Calculated properties

Within WC, rocksalt BaO (Fm-3m, #225) is found to have an electron band mass of 0.50 mₑ. Measurements on BaO (phase not stated) find an electron mass of 0.59 m_e (600 K, Hall mobility). Cs2PdSb2 (Cmcm) was studied in r2SCAN+rVV10, where its G-modulus equals 8.7 GPa, its Young's modulus (Y) equals 22.7 GPa, its Poisson's coefficient ν equals 0.30, its ρ_calc equals 5.32 g/cm^3, its K equals 18.5 GPa and its universal anisotropy equals 0.69. Within HSE, TlMgInCl6 (P312, #149) is found to have a ρ_calc of 3.413 g/cm^3, a mean nearest-neighbour distance of 2.603 Å, an a-axis lattice constant of 6.573 Å, a lattice parameter c of 7.231 Å and an average distance from the Mg site to its 6 nearest neighbors of 2.517 Å. Ti2Nb4Ge3C3 (C2/c, #15) was studied in r²SCAN, where its resistivity × MFP, worst axis equals 22.9 ×10⁻¹⁶ Ω m². ordered Mn2FeGe0.5Si0.5 (P-4m2, #115) was studied in PET-OMat-S (machine-learned potential), where its Hill shear modulus equals 119.8 GPa, its Hill-averaged Young's modulus equals 304.3 GPa, its elastic stiffness c11 equals 397.3 GPa, its elastic stiffness c12 equals 107.3 GPa, its elastic stiffness c13 equals 160.9 GPa and its elastic stiffness c33 equals 334.6 GPa. Mg24Ni7PdO32 (Pm-3m, #221) was studied in r2SCAN+U, where its formation energy from the elements equals -2.57 eV atom⁻¹. Within HISS, the RbTlCdSe2(010) surface (C2/m, #12) (8.8 Å thick film) is found to have a surface electron affinity χ of 1.94 eV. Ti13Ge3 (Pmm2, #25) was studied in r²SCAN, where its ⟨V_Bader⟩(Ti) equals 14.7 Å3 and its ⟨V_Bader⟩(Ge) equals 23.9 Å3. Within HSE, KCuThS3 (Cmcm, #63) is found to have a computed bandgap of 2.99 eV. Experimentally, KCuThS3 (Cmcm) has an optical gap of 2.95 eV (at an unstated temperature, by optical spectroscopy). Within r2SCAN with HSE06 band edges, S_{Cd} in ordered Cd0.75Zn0.25S (P-43m, #215) (remark: further charges may be stable) is found to have a (2+/1+) charge transition level above the VBM of 0.16 eV, a (2+/1+) charge transition level below the CBM of 2.17 eV, a (1+/0) charge transition level above the VBM of 0.79 eV, a (1+/0) charge transition level below the CBM of 1.54 eV, a (0/2-) charge transition level above the VBM of 1.84 eV and a (0/2-) charge transition level below the CBM of 0.50 eV. Within r²SCAN, VRuRhIr (Pmmm, #47) is found to have a density of electronic states at ε_F of 0.75 per eV per atom. Within r²SCAN, CaAuSi (P-6m2, #187) is found to have an absorptive part of the interband relative permittivity at 3 eV of 3.1 and an absorptive part of the interband relative permittivity at 5 eV of 7.9. CuAlSeS (I212121) was studied in r²SCAN, where its bulk modulus equals 80 GPa. Within r²SCAN, KIO3 (R3, #146) is found to have a highest frozen-ion linear electro-optic coefficient of 4.50 pm/V. Within SevenNet-0 (machine-learned potential), Nb3Rh (Pm-3n, #223) is found to have a formation energy from the elements of -0.28 eV atom⁻¹. Va_{S} in P-phase Cu2MoS4 was studied in r2SCAN+rVV10 with HSE06 band edges, where its 300 K emission peak width (FWHM) for capture of a CBM electron by the +1 charge state equals 0.28 eV.